Tantalum has an electron affinity of 32 kJ/mol. For tungsten, the electron affinity is 79 kJ/mol. Rhenium's electron affinity is 5.8 kJ/mol. In the gas phase, osmium has an electron affinity of 104 kJ/mol as a free atom.